Computed values

Task: estimate the an estimate of Ce³⁺'s light (r2SCAN+U ΔSCF and a learned potential's force constants, scaled to measurement) result for Cs2BaSrI6 (space group P21/c).
Answer: estimated energy of Ce³⁺'s 5d-4f emission 3.17 eV

Task: estimate the an estimate of Ce³⁺'s light (r2SCAN+U ΔSCF and a learned potential's force constants, scaled to measurement) result for SrAl2Ge2O8 (space group P-3).
Answer: estimated energy of Ce³⁺'s 5d-4f emission 3.99 eV

Task: estimate the an estimate of Ce³⁺'s light (PBEsol ΔSCF and a learned potential's force constants, scaled to measurement) result for CaSiF6 (space group R-3).
Answer: estimated energy of Ce³⁺'s 5d-4f emission 4.53 eV

Task: estimate the an estimate of Ce³⁺'s light (r2SCAN+U ΔSCF and a learned potential's force constants, scaled to measurement) result for Sr4As2O (space group I4/mmm).
Answer: estimated energy of Ce³⁺'s 5d-4f emission 1.91 eV

Q: What does an estimate of Ce³⁺'s light (PBEsol ΔSCF and a learned potential's force constants, scaled to measurement) give for NaGdO2 (space group I41/amd)?
A: The estimated energy of Ce³⁺'s 5d-4f emission is 2.84 eV.